{"formula": "RhIn–InP (001) interface", "xc": "r²SCAN", "interface energy [J/m²]": 0.79}
{"formula": "Cu3Al", "sg": "I4/mmm", "case": "spin-orbit: if heavy", "xc": "r²SCAN", "phonon-limited resistivity at 300 K along the best direction in r2SCAN, with any correction for spin-orbit coupling [μΩ cm]": 4.17, "ratio of the highest to the lowest resistivity by direction in r2SCAN, with any correction for spin-orbit coupling": 1.11, "phonon-limited resistivity at 77 K by Ziman's formula in r2SCAN, with any correction for spin-orbit coupling [μΩ cm]": 0.65, "rise of the phonon-limited resistivity with temperature at 300 K in r2SCAN, with any correction for spin-orbit coupling [% per K]": 0.368, "Drude lifetime of the electrons at 300 K in r2SCAN, with any correction for spin-orbit coupling [fs]": 14.8, "plasma energy in r2SCAN, with any correction for spin-orbit coupling [eV]": 8.77}
{"formula": "IrPt5Ni3", "sg": "P31m", "xc": "r²SCAN", "energy of formation [eV/atom]": -0.07}
{"formula": "La2PdAl7", "sg": "P-4m2", "xc": "r²SCAN", "plasma frequency [eV]": 2.92, "rms Fermi velocity [×10⁵ m/s]": 4.61, "resistivity times mean free path [×10⁻¹⁶ Ω m²]": 27.9, "lowest plasma frequency [eV]": 2.08, "highest plasma frequency [eV]": 3.25, "resistivity times mean free path along best axis [×10⁻¹⁶ Ω m²]": 22.8}
{"formula": "MgAl2B28", "sg": "P1", "xc": "HSE06", "calculated band gap [eV]": 1.38}
{"formula": "RaCe2VO5", "sg": "Immm", "xc": "r2SCAN+U shifted to the HSE06 gap", "calculated onset above band gap [eV]": 0.04, "onset of direct absorption at 10 per μm [eV]": 2.17, "direct absorption at 589 nm [per μm]": 9.1, "efficiency of an ideal solar cell 0.5 μm thick by direct absorption [%]": 31.3}
{"formula": "NaCa2AcO4", "sg": "I4/mmm", "xc": "r2SCAN shifted to the HSE06 gap", "refractive index at 589 nm (across c)": 1.87, "refractive index at 589 nm (along c)": 1.88}
{"formula": "Pr2(C2O4)3·6H2O", "sg": "P-1", "xc": "r2SCAN+rVV10", "elastic constant (C45) [GPa]": -4.2, "elastic constant (C46) [GPa]": -2.5, "elastic constant (C56) [GPa]": 3.6}
{"formula": "Ba4InO2", "sg": "Ima2", "xc": "r2SCAN+rVV10", "states at the Fermi level per eV per atom of its element (Ba 5d)": 0.17, "states at the Fermi level per eV per atom of its element (In 5s)": 0.011, "states at the Fermi level per eV per atom of its element (In 5p)": 0.83, "states at the Fermi level per eV per atom of its element (O 2p)": 0.022}
{"formula": "α-PbO2-type GeO2", "sg": "Pbcn", "case": "+1.5% biaxial strain in the (001) plane", "xc": "PBEsol", "calculated band gap [eV]": 1.71, "lab value": "unstrained GeO2 (rutile, P42/mnm): band gap = 4.6 eV (single crystal, spectroscopic ellipsometry)"}
{"formula": "ZnSb", "sg": "P2_1/c", "xc": "r2SCAN+rVV10", "volume [Å³/atom]": 25.1, "lab value": "ZnSb (Pbca): volume = 24.41 Å³/atom (diffraction)"}
{"formula": "Pd3Au4In", "sg": "Immm", "xc": "r²SCAN", "mean interband ε2 from 800 to 2500 nm": 28}
{"formula": "YAgSe2", "sg": "Cm", "xc": "r²SCAN", "mean electron mass [m_e]": 0.26}
{"formula": "PbZrTiSnO6", "sg": "R3m", "xc": "a fit to the RPA's screening (on r2SCAN's bands)", "inverse range of the screening [Å⁻¹]": 1.38}
{"formula": "NbWSi2C4", "sg": "P3m1", "xc": "PET-OMAD-S (machine-learned potential)", "energy of formation [eV/atom]": 0.13}
{"formula": "hexagonal WSi2", "case": "electrons as charge carriers", "xc": "HSE06 with spin–orbit coupling", "highest power factor over relaxation time (300 K) [×10¹⁰ W/(m K² s)]": 24, "highest power factor over relaxation time (600 K) [×10¹⁰ W/(m K² s)]": 66, "highest power factor over relaxation time (900 K) [×10¹⁰ W/(m K² s)]": 98}
{"formula": "monolayer SnS on 1T-TaS2", "xc": "r2SCAN+rVV10", "unrelaxed work of separation [J/m²]": 0.388, "spacing [Å]": 2.98, "work function of the contact [eV]": 5.19}
{"formula": "MgZn3O4", "sg": "Cm", "case": "electrons", "xc": "HSE06 with spin–orbit coupling", "Seebeck coefficient at 300 K (doping 1e+18 per cm³) [μV/K]": -332, "Seebeck coefficient at 300 K (doping 1e+19 per cm³) [μV/K]": -150, "Seebeck coefficient at 300 K (doping 1e+20 per cm³) [μV/K]": -41}
{"formula": "Al2B", "sg": "P-3m1", "case": "same cell size and shape as Al2C", "xc": "LDA", "lowest optical phonon at the zone centre (negative if imaginary) [cm⁻¹]": 284.6}
{"formula": "I-42d CuInSe2(110) on Fm-3m K2S(110), fit 2", "xc": "r2SCAN+rVV10", "work of separation [J/m²]": 0.691, "shortest distance across [Å]": 2.19, "interface dipole [eV]": 2.05}
{"formula": "TaCu3Po4", "sg": "P-43m", "xc": "r2SCAN+rVV10", "mean electron mass [m_e]": 0.85}
{"formula": "Na3Ag3Zn2NiO6", "sg": "P31m", "xc": "PBEsol+DMFT", "largest lasting moment of a d shell in the paramagnet [μB]": 1.890, "largest instantaneous moment of a d shell [μB]": 1.939}
{"formula": "Si2N2O (110) covered by SrSi6N8 (010)", "xc": "r2SCAN+rVV10", "work of separation [J/m²]": 2.92, "shortest distance across [Å]": 1.71, "interface dipole [eV]": -0.43}
{"formula": "V6AuAs", "sg": "Pm-3", "xc": "r²SCAN", "reflectance (450 nm) [%]": 58, "reflectance (550 nm) [%]": 61, "reflectance (633 nm) [%]": 60, "reflectance (650 nm) [%]": 60}
{"formula": "TaW2(010) slab", "sg": "Fmmm", "xc": "r2SCAN+rVV10", "surface energy [J/m2]": 3.56}
{"formula": "CaAl2Si2-type BaMg2As2", "sg": "P-3m1", "xc": "HSE06 with spin–orbit coupling", "undoped carriers of each sign (900 K) [per cm³]": 6.2e+15}
{"formula": "Ti2Cr", "sg": "I4/mmm", "xc": "r²SCAN", "net moment [μB/atom]": 0.00}
{"formula": "Hf2Pd2Ga3", "sg": "C2/m", "xc": "r²SCAN", "interband ε2 (3 eV)": 15, "interband ε2 (5 eV)": 9.2}
{"formula": "Ge5Pb3C6", "sg": "Cm", "xc": "PET-MAD-S 1.6 (machine-learned potential)", "energy of formation [eV/atom]": 0.70}
{"formula": "La2Ir2Ni", "sg": "Immm", "case": "+4.5% biaxial strain in (001), no Poisson relaxation", "xc": "PET-OMat-S (machine-learned potential)", "energy relative to the unstrained cell [meV/atom]": 59.95, "mean in-plane stress, positive in tension [GPa]": 8.912}
{"formula": "Cu3NbS4 (100) covered by Pd3Sn (100)", "xc": "r2SCAN+rVV10", "remark": "this method failed a lab check: work of separation", "work of separation [J/m²]": 1.58}
{"formula": "CsPt(SO4)2", "sg": "P-1", "case": "T = 300 K", "xc": "r²SCAN", "cubic forces at classical thermal displacements percent of harmonic": 14}